Computed values

compound & space group & case & measured & method & remark & V/N [Å³/atom] \\
\hline
Li$_3$NiFe$_4$O$_8$ & C2/m, no. 12 & - & - & r2SCAN+U & - & 9.2 \\
CsYCo$_2$Br$_8$ & C2/m, no. 12 & - & - & r2SCAN+U+rVV10 & - & 34.2 \\
CsLaCdBr$_6$ & P$\bar{3}$1c, no. 163 & - & - & r2SCAN+rVV10 & - & 40.9 \\
GaCl$_2$I & C2/m, no. 12 & - & - & r2SCAN+rVV10 & doubtful: it relaxed to a cell whose proportions differ from the given one's by over 8% & 33.6 \\
ullmannite-type PdSbSe & - & - & volume = 21.08 Å³/atom (diffraction) & r²SCAN & - & 21.7 \\
LaPtSb & Cmcm, no. 63 & - & - & r2SCAN+SOC & - & 25.5 \\
BaAg$_2$In & P6$_3$/mmc, no. 194 & - & - & r²SCAN & - & 28.9 \\
La$_2$LuScO$_6$ & P2$_1$/c, no. 14 & - & - & PBEsol & - & 13.7 \\
Hf$_2$NiP & P2$_1$/m, no. 11 & - & - & r²SCAN & - & 16.1 \\
indium fluoride & R$\bar{3}$c, no. 167 & - & volume = 15.19 Å³/atom (diffraction) & B3LYP & - & 16.9 \\
Ag$_4$AlGaB$_2$S$_8$ & C2, no. 5 & - & - & PBEsol & - & 18.2 \\
indium antimonide & Cmcm, no. 63 & -1% biaxial strain in the (100) plane & unstrained InSb (F-43m): volume = 34.12 Å³/atom (diffraction) & PET-OMat-S (machine-learned potential) & - & 28.9 \\
MoPd$_3$Zn$_2$ & P4/mmm, no. 123 & - & - & GAM & - & 15.0 \\
Pb4CGe3 & P3m1 & - & - & SevenNet-l3i5 (machine-learned potential) & doubtful: it relaxed to a cell whose proportions differ from the given one's by over 8% & 28.7 \\
Sr2HfZrO6 & Fm-3m & - & - & r²SCAN & - & 14.1 \\
C$_{12}$H$_{16}$OSe$_2$ & P$\bar{1}$, no. 2 & - & - & r2SCAN+rVV10 & - & 9.4 \\
KH$_2$PO$_3$S & Cm, no. 8 & +3% biaxial strain in the (001) plane & unstrained KH2PO3S (Cm): volume = 14.40 Å³/atom (293 K, diffraction) & PBEsol & - & 14.8 \\
Cs$_8$TeSe$_3$ & I4/mmm, no. 139 & - & - & r²SCAN & - & 52.5 \\
Ba$_2$(HF$_2$)(PF$_6$)F$_2$ & P$\bar{1}$, no. 2 & - & - & r²SCAN & - & 14.5 \\
Mo$_2$CoNi$_6$ & C2/m, no. 12 & - & - & r²SCAN & - & 11.5 \\
indium bismuthide & P4/nmm, no. 129 & -2.4% biaxial strain in the (100) plane & unstrained InBi (P4/nmm): volume = 29.88 Å³/atom (diffraction) & PET-OMat-S (machine-learned potential) & - & 30.9 \\
Sc2SeS & R3m & - & - & r²SCAN & - & 19.0 \\
AuInSe$_2$ & Fdd2, no. 43 & - & - & HSE06 & - & 28.5 \\
MgCrP2O7 & P-1 & - & - & r2SCAN+U & - & 11.8 \\
BaPd$_5$Si$_3$ & Cmcm, no. 63 & - & - & r²SCAN & - & 17.8 \\
Cd4HgS5 & I-4m2 & - & - & SevenNet-l3i5 (machine-learned potential) & - & 26.4 \\
LaAsTe3 & Pna21 & - & - & r²SCAN & - & 33.1 \\
Sc$_2$CoAuGa$_4$ & Amm2, no. 38 & - & - & r²SCAN & - & 16.4 \\
AgZn$_2$InS$_4$ & I$\bar{4}$2m, no. 121 & - & - & PBEsol+D3(BJ) & - & 21.2 \\
Ba6Ga2NF & Fm-3m & - & - & r2SCAN+rVV10 & - & 32.7 \\
WPdNi$_4$ & F$\bar{4}$3m, no. 216 & - & - & PET-OMat-S (machine-learned potential) & - & 12.1 \\
FePt4PdSb & P4/mmm & - & - & r²SCAN & - & 16.6 \\